First-principles data

| compound | space group | case | theory | result | expt. |
|---|---|---|---|---|---|
| Ni2TlBi2Sb | P63/mmc | no spin | r²SCAN | theoretical density 10.03 g/cm³; cohesive energy (E_coh) 3.16 eV/atom; density of states at the Fermi energy 0.427 per eV per atom | - |
| GaF2 | Pmma | - | r2SCAN+rVV10 | net magnetic moment μ 0.0 μB/atom | - |
| CuNaS2TeTh | Cmcm | - | r²SCAN | average volume per atom 27 Å^3/atom | - |
| rock-salt CaS | - | - | LAK | hole effective mass (harmonic mean over directions) 0.559 m0 | - |
| CrLaOSe | P4/nmm | - | HSE | calculated direct gap Eg^dir 1.60 eV | - |
| FrLiN6 | I-42d | - | G₀W₀@r2SCAN (with r2SCAN's spin-orbit coupling added) | calculated smallest direct gap from G0W0 with spin-orbit coupling 7.62 eV; calculated difference between the direct and fundamental band gaps (G0W0+SOC) 0.06 eV | - |
| hexagonal WC | P-6m2 | +2.25% biaxial strain in the (10-10) plane | CHGNet 0.3.0 (machine-learned potential) | average volume per atom 11 Å^3/atom | unstrained WC (P-6m2): volume = 10.38 Å³/atom (300 K, diffraction) |
| CdMg2P2 | P3m1 | - | GGA-PBE | calculated band gap Eg 0.8 eV | - |